Computed values

We ran r2SCAN+D3(BJ) on monoclinic MgO₃Sn (P2₁/m) and found that its a-axis length is 5.694 Å, its length of lattice vector b is 3.232 Å, its c-axis length is 7.764 Å, its volumetric mass density is 4.679 g/cc, its mean distance to the closest neighbouring atom is 1.966 Å and its conventional unit cell angle β is 108.4 degrees.
We ran HSE06 on Bi2O2Se (I4/mmm) and found that its a-axis length is 3.876 Å, its c-axis length is 12.24 Å, its volumetric mass density is 9.551 g/cc, its mean distance to the closest neighbouring atom is 2.503 Å and its average nearest-neighbor distance around Bi (CN = 4) is 2.308 Å. Experiment gives Bi2O2Se (I4/mmm) a = 3.88, c = 12.16 Å (tetragonal layered).
We ran HSE06 on La on the Sc site in hexagonal LuO₃Sc (P6₃/mmc) (1 in 6) and found that its a-axis length is 3.564 Å, its c-axis length is 12.53 Å, its average bond length at the dopant site (5 nearest neighbors) is 2.279 Å and its change in average atomic volume is 3.982 %.
We ran r2SCAN+D3(BJ) on monoclinic Se₄Te₂V₃ (Cm) (-1% uniaxial strain along [010]) and found that its a-axis length is 13.86 Å, its length of lattice vector b is 3.364 Å, its c-axis length is 8.795 Å, its volumetric mass density is 6.302 g/cc, its mean distance to the closest neighbouring atom is 2.468 Å and its shortest bond length from Te to its first coordination sphere is 2.549 Å.
We ran r2SCAN on orthorhombic MoTa₅ (Cmmm) (at 12 GPa) and found that its a-axis length is 4.571 Å, its length of lattice vector b is 13.71 Å, its c-axis length is 3.209 Å, its volumetric mass density is 16.52 g/cc, its mean distance to the closest neighbouring atom is 2.759 Å and its shortest bond length from Mo to its first coordination sphere is 2.723 Å.
We ran r2SCAN on monoclinic IO₅Sr₂ (C2) and found that its a-axis length is 10.81 Å, its length of lattice vector b is 4.817 Å, its c-axis length is 6.755 Å, its volumetric mass density is 4.321 g/cc, its mean distance to the closest neighbouring atom is 2.039 Å and its conventional unit cell angle β is 123.4 degrees.
We ran r2SCAN on monoclinic Se₂TeZn₃ (Cc) and found that its a-axis length is 7.121 Å, its length of lattice vector b is 12.34 Å, its c-axis length is 7.119 Å and its conventional unit cell angle β is 109.4 degrees.
We ran PBEsol on tetragonal CoCuFe₄Pd₂ (P4/mmm) and found that its a-axis length is 5.142 Å, its c-axis length is 3.681 Å, its volumetric mass density is 9.534 g/cc, its mean distance to the closest neighbouring atom is 2.526 Å and its average nearest-neighbor distance around Cu (CN = 12) is 2.610 Å.
We ran r2SCAN on tetragonal In₂MoPt₉ (P4/mmm) and found that its a-axis length is 3.984 Å and its c-axis length is 12.00 Å.
We ran r2SCAN on hexagonal As₂NiZr₂ (P6₃/mmc) and found that its a-axis length is 3.907 Å, its c-axis length is 13.25 Å, its volumetric mass density is 7.414 g/cc and its mean distance to the closest neighbouring atom is 2.523 Å.
When orthorhombic BaF₄Mn (Cmc2₁) is calculated with optB86b-vdW, the a-axis length is 4.261 Å, the length of lattice vector b is 15.012 Å and the c-axis length is 5.920 Å. As measured, it has a = 4.219, b = 15.098, c = 6.001 Å (245 K, diffraction, on the paper's own axes).
We ran PBEsol on tetragonal Ir₃Si (I4/mcm) and found that its a-axis length is 5.221 Å, its c-axis length is 7.973 Å, its volumetric mass density is 18.48 g/cc and its mean distance to the closest neighbouring atom is 2.466 Å. In the lab, it shows a = 5.22, c = 7.95 Å (U3Si type) and a density of 18.511 g/cm³ (X-ray).
When trigonal Al₃InN₄ (P3m1) (+3% uniaxial strain along [0001]) is calculated with r2SCAN, the a-axis length is 3.184 Å, the c-axis length is 10.78 Å, the volumetric mass density is 4.419 g/cc, the mean distance to the closest neighbouring atom is 1.933 Å, the shortest bond length from N to its first coordination sphere is 1.891 Å and the longest N bond length in the first coordination shell is 2.083 Å.
When SrPbP (P4/nmm) (at 3 GPa) is calculated with r2SCAN, the a-axis length is 4.347 Å, the c-axis length is 8.994 Å, the volumetric mass density is 6.366 g/cc, the mean distance to the closest neighbouring atom is 2.677 Å, the shortest bond length from Pb to its first coordination sphere is 2.523 Å and the longest Pb bond length in the first coordination shell is 2.523 Å.
We ran HSE06 on Rb2Hg2SnI4 (I4/mmm) and found that its a-axis length is 9.056 Å, its c-axis length is 9.219 Å, its volumetric mass density is 5.265 g/cc, its mean distance to the closest neighbouring atom is 3.270 Å and its smallest interatomic separation is 3.015 Å.
We ran PBEsol on a film with its surfaces parallel to the (001) planes of GeScTb (about 8 Å thick) and found that its a-axis length is 4.186 Å, its mean distance to the closest neighbouring atom is 2.932 Å and its thickness between the outermost atoms is 5.296 Å.
When orthorhombic CsHgSe₃Y (Cmcm) (+0.75% uniaxial strain along [010]) is calculated with HSE06, the a-axis length is 4.270 Å, the length of lattice vector b is 16.39 Å, the c-axis length is 11.09 Å, the volumetric mass density is 5.642 g/cc, the mean distance to the closest neighbouring atom is 2.855 Å and the shortest bond length from Cs to its first coordination sphere is 3.703 Å. When CsHgSe3Y (Cmcm) is measured, a = 4.223, b = 15.839, c = 10.997 Å (153 K, diffraction, on the paper's own axes). When unstrained CsHgSe3Y (orthorhombic, Cmcm) is measured, the density is 5.954 g/cm³ (calculated from X-ray cell).
When C15 HoRh₂ is calculated with r2SCAN0, the a-axis length is 7.408 Å. Experimentally, HoRh2 (Fd-3m) has a = 7.426 Å (C15 Cu2Mg type).
We ran PBEsol on orthorhombic CSi₇ (Amm2) and found that its a-axis length is 3.629 Å, its length of lattice vector b is 7.358 Å, its c-axis length is 10.35 Å, its volumetric mass density is 2.507 g/cc, its mean distance to the closest neighbouring atom is 2.137 Å and its shortest bond length from Si to its first coordination sphere is 1.982 Å.
We ran revPBE+D3 on full-Heusler GeRu₂V and found that its a-axis length is 5.931 Å.
When orthorhombic Co₃FeNi₄ (Immm) is calculated with r2SCAN, the a-axis length is 3.485 Å, the length of lattice vector b is 3.558 Å, the c-axis length is 13.90 Å, the volumetric mass density is 9.004 g/cc, the mean distance to the closest neighbouring atom is 2.450 Å and the shortest bond length from Co to its first coordination sphere is 2.451 Å.
We ran r2SCAN+D3(BJ) on monoclinic S₃Zr (P2₁/m) (+2.25% uniaxial strain along [100]) and found that its a-axis length is 5.250 Å, its length of lattice vector b is 3.623 Å, its c-axis length is 8.947 Å, its volumetric mass density is 3.688 g/cc, its mean distance to the closest neighbouring atom is 2.329 Å and its shortest bond length from Zr to its first coordination sphere is 2.598 Å. As measured, S3Zr (P21/m) has a = 5.111, b = 3.618, c = 8.973 Å (powder XRD at room temperature, on the paper's own axes). As measured, unstrained S3Zr (monoclinic, P21/m) has a density of 3.66 g/cm³ (298 K).
We ran r2SCANh on LBO (B₃LiO₅) (Pna2₁) and found that its a-axis length is 8.364 Å, its length of lattice vector b is 7.330 Å and its c-axis length is 5.176 Å. In the lab, it shows a = 8.511, b = 7.411, c = 5.173 Å (298 K, diffraction, on the paper's own axes).
We ran r2SCAN+D3(BJ) on Ga on the vanadium site in hexagonal MoSe₂Te₂V (P6̄m2) (1 in 4) and found that its a-axis length is 3.501 Å, its c-axis length is 12.91 Å, its average bond length at the dopant site (6 nearest neighbors) is 2.610 Å and its change in average atomic volume is 0.070 %.